Q: What does DFT (r2SCAN) give for GeMgRu (space group #62)?
A: The nearest neighbours (Ru–Ge) is 2.43 Å and the nearest neighbours (Mg–Ge) is 2.80 Å.

Q: What does hybrid DFT (HSE06) give for Cl6InK2Y (space group #146)?
A: The calculated least direct gap is 4.49 eV and the calculated band gap with spin-orbit coupling is 4.44 eV.

Measurements on CuInSe2 (I-42d) find a volume of 24.29 Å³/atom (diffraction).
Task: estimate the N12 result for α-copper indium diselenide.
Answer: volume 24 Å³ per atom

Q: What does DFT (r2SCAN) give for Au4LaSi2 (space group #65)?
A: The interband ε2 (0.5 eV) is 44, the interband ε2 (0.75 eV) is 39, the interband ε2 (1 eV) is 28, the interband ε2 (1.25 eV) is 27, the interband ε2 (1.5 eV) is 19 and the interband ε2 (2 eV) is 15.

Task: estimate the DFT (r2SCAN) result for BaMg2Sr2 (space group #127).
Answer: colour CIELAB (L*) 78, colour CIELAB (a*) 5, colour CIELAB (b*) 3 and colour CIELAB (C*) 6

Task: estimate the r²SCAN+rVV10 result for a TaSi2 (10-10) [P6422]/Ag2SiO3 (010) [P212121] stack (remark: this method failed a lab check: work of separation).
Answer: work of separation 2.72 J/m²

Q: What does DFT (r2SCAN) give for Ir2MgSr2 (space group #71)?
A: The elastic constant (C11) is 117 GPa, the elastic constant (C12) is 76.2 GPa, the elastic constant (C13) is 30.8 GPa, the elastic constant (C22) is 94.4 GPa, the elastic constant (C23) is 55.2 GPa and the elastic constant (C33) is 95.4 GPa.

Task: estimate the DFT (r2SCAN) result for CFN2Y (space group #11) (for T = 300 K).
Answer: median speed (heat carriers along the worst direction) 2.1 km/s and median lifetime (heat carriers along the worst direction) 7.4 ps

Q: What does DFT (r2SCAN) give for As2Ba2Co2N (space group #2)?
A: The bulk modulus is 56 GPa.

Task: estimate the DFT (r2SCAN) result for C4NiZr6 (space group #63).
Answer: mean Bader basin volume (Zr) 13.4 Å³, mean Bader basin volume (Ni) 22.8 Å³ and mean Bader basin volume (C) 14.9 Å³

Q: What does DFT (r2SCAN) give for manganese aluminum germanide (space group #62) (for T = 600 K)?
A: The lattice thermal conductivity within one 100 nm grain (a) is 1.6 W/(m K), the lattice thermal conductivity within one 100 nm grain (b) is 1.9 W/(m K) and the lattice thermal conductivity within one 100 nm grain (c) is 1.7 W/(m K).

Q: What does DFT (r2SCAN) give for ErIrSi (space group Pnma)?
A: The colour CIELAB (L*) is 70, the colour CIELAB (a*) is -1, the colour CIELAB (b*) is -1 and the colour CIELAB (C*) is 1.

Task: estimate the DFT-PBEsol result for L12 NbZn3 (space group Pm-3m).
Answer: shear modulus 82 GPa and Young's modulus 206 GPa

Task: estimate the DFT-PBEsol result for BiF6RbZn (space group #149).
Answer: lowest optical phonon at the zone centre (negative if imaginary) -43.52 cm⁻¹, mean electronic relative permittivity 2.312, long-wavelength refractive index (mean over directions) 1.521 and birefringence (extraordinary less ordinary index) -0.119

Q: What does MACE-MPA-0+D3(BJ) (machine-learned potential) give for Ba at the La position (site 2 of 2) in La2O6ScY (space group #146) (on 1 of 6 sublattice sites)?
A: The substitution energy is 3.1 eV.

Q: What does r²SCAN+rVV10 give for C6N3S2F8 (space group P-1)?
A: The mean Bader charge (C) is 1.26 e, the mean Bader charge (N) is -1.26 e, the mean Bader charge (S) is 0.72 e and the mean Bader charge (F) is -0.65 e.

Q: What does DFT-PBEsol give for CN3Sn4Zr8 (space group #164)?
A: The volume is 17 Å³ per atom.

Task: estimate the DFT (r2SCAN) result for Ga2PdPtSr (space group #129).
Answer: resistivity times mean free path along worst axis 33.8 ×10⁻¹⁶ Ω m²

Task: estimate the r²SCAN+DMFT at 600 K with a fixed double counting result for GeMn3Ta2 (space group #194) (double counting: fixed, bands: r2scan, kelvin: 600).
Answer: magnetic ions' share of the states at the poorer edge of the gap by DMFT, taken as 0 if there is no gap or a wide band sets it 0.00 %

Q: What does DFT (r2SCAN) give for LiRhS4 (space group P21/c)?
A: The rms displacement along one axis at 298 K (Li) is 0.117 Å, the rms displacement along one axis at 298 K (Rh) is 0.061 Å and the rms displacement along one axis at 298 K (S) is 0.075 Å.

Task: estimate the r²SCAN+rVV10 result for BaO2Rb2 (space group #14).
Answer: elastic constant (C46) -0.3 GPa

Task: estimate the r²SCAN+rVV10 result for F2ORu (space group #71).
Answer: shear modulus 52.9 GPa, Young's modulus 132 GPa, Poisson ratio 0.24, density 5.40 g/cm³, hydrostatic bulk modulus 49.0 GPa and universal anisotropy index 12

Task: estimate the r²SCAN+rVV10 result for a ZrW2 (110) [Fd-3m]/Cu2GeS3 (010) [Cc] stack (remark: this method failed a lab check: work of separation).
Answer: work of separation 3.52 J/m²

Task: estimate the DFT (r2SCAN) result for AlLa2Pt3Si4 (space group #115).
Answer: shear modulus 57.0 GPa, Young's modulus 150 GPa, Poisson ratio 0.32, density 9.05 g/cm³ and hydrostatic bulk modulus 139 GPa

Task: estimate the rev-vdW-DF2 result for Nb2W5 (space group #166).
Answer: volume 16 Å³ per atom

Q: What does HSE06+SOC give for holes in antifluorite Rb2O (space group Fm-3m)?
A: The Seebeck coefficient at 600 K (doping 1e+18 per cm³) is 896 μV/K, the Seebeck coefficient at 600 K (doping 1e+19 per cm³) is 698 μV/K, the Seebeck coefficient at 600 K (doping 1e+20 per cm³) is 499 μV/K and the Seebeck coefficient at 600 K (doping 1e+21 per cm³) is 302 μV/K.

Q: What does DFT (r2SCAN) give for the (001) surface of Mg4ScY5 (space group #123) (terminated by Y over Mg, Y, Mg and Y)?
A: The work function is 3.0 eV.

Task: estimate the DFT (r2SCAN) result for ScZr2Ru (space group Immm).
Answer: resistivity times mean free path along worst axis 16.8 ×10⁻¹⁶ Ω m²

Q: What does r²SCAN+rVV10 give for a TiSi (110) [Pnma]/CaNb2O6 (010) [Pbcn] stack?
A: The shortest distance across is 1.72 Å and the interface dipole is -0.04 eV.

Task: estimate the r²SCAN shifted to the HSE06 gap result for K3O6Sb2Sc (space group #164).
Answer: refractive index at 589 nm (across c) 2.00 and refractive index at 589 nm (along c) 1.89

Task: estimate the r²SCAN+rVV10 result for AmP2Rb3S8 (space group #4).
Answer: energy above hull 0.0 meV/atom, cohesive energy 3.82 eV/atom, density 3.67 g/cm³ and formation energy with spin-orbit coupling -1.199 eV/atom

Q: What does DFT (r2SCAN) give for AuMg2Pd3 (space group #65)?
A: The field gradient Vzz (Mg) is -0.55 ×10²¹ V/m², the field gradient's asymmetry (Mg) is 0.85, the quadrupole coupling size (Mg) is 2.65 MHz and the highest NQR line (Mg) is 0.718 MHz.